Lu2NbBiO8 (C2); r2SCAN; lowest ω_opt(Γ) (< 0 if imaginary) 78.43 cm-1; mean clamped-ion dielectric constant 5.173; static refractive index n(0) averaged over directions 2.274
orthorhombic antiperovskite Ba3GeO, (100) surface plane, 3.8 Å slab; PBEsol (remark: doubtful: the gap is so narrow that the bands may be crossed or inverted); theoretical bandgap 0.10 eV [observed: Ba3GeO (Pnma): optical gap 0.58 eV (at an unstated temperature, by diffuse reflectance, on a polycrystal)]
Ni2NbSi (I4/mmm); r2SCAN; mass density 7.58 g cm⁻³; energy above the convex hull of competing phases 237 meV/atom; cohesion energy 5.50 eV/atom; total density of states (TDOS) at EF 0.59 per eV per atom
AlGaN (Al content 43.75%)–AlGaN (Al content 56.25%) heterointerface (substrate: GaN(0001)); HSE06+SOC; conduction-band offset (Al0.5625Ga0.4375N minus Al0.4375Ga0.5625N) 0.166 eV; theoretical energy gap of Al0.4375Ga0.5625N 4.003 eV; theoretical energy gap of Al0.5625Ga0.4375N 4.217 eV
PoI (C2/m); r2SCAN+rVV10; theoretical spin-orbit-corrected direct band-gap energy 0.42 eV
ZrCoZn (Cmcm), +1.6% axial strain along [001] at fixed cross-section; r2SCAN (remark: without LO-TO splitting); highest-frequency Γ mode without LO–TO splitting 245 cm-1
R-3m PtCoO2(0001) on Fddd Sc2S3(001); r2SCAN+rVV10 (remark: this method failed a lab check: work of separation); ideal work of separation (W_sep) 2.61 J/m2
hexagonal ScB2 (10-11)/trigonal GeO2 (10-11); r2SCAN+rVV10 with HSE06 band edges (remark: this method failed a lab check: a barrier's change between two metals on one substrate); n-type Schottky barrier height 0.256 eV; p-type Schottky barrier height 5.18 eV
pyrochlore Bi2Ru2O7 (111) on a fcc Rh (111) substrate; r2SCAN+rVV10; ideal work of separation (W_sep) 2.49 J/m2; shortest distance across the interface 2.03 Å; CPD -1.39 eV
NaBiZn2F8 (Cmmm); HSE06; theoretical bandgap 5.84 eV
YPt2Cu2 (I4/mmm); r2SCAN (remark: metallic, and in good metals electrons carry most of the heat); K/G 4.13; vl 3.99 km s⁻¹; shear wave velocity 1.71 km s⁻¹; mean sound speed 1.93 km s⁻¹; characteristic Debye temperature Θ 222 K; minimum lattice contribution to the thermal conductivity 0.62 W/m·K
La2AgP2O (C2/m); r2SCAN+SOC (remark: The undoped crystal's own electrons and holes change the coefficient by 10 μV/K or more up to 10¹⁹ per cm³ at 600 K and up to 10²⁰ at 900 K, and the second set's often at heavier doping and lower temperature too. Those values hang on the gap, and on giving electrons and holes the same relaxation time. r2SCAN usually makes a gap too narrow. HSE06 gives these bands a gap of 0.57 eV); undoped electrical conductivity over relaxation time at 300 K 0.0036 ×10¹⁸ per Ω m s; undoped electrical conductivity over relaxation time at 600 K 0.25 ×10¹⁸ per Ω m s; undoped electrical conductivity over relaxation time at 900 K 1.2 ×10¹⁸ per Ω m s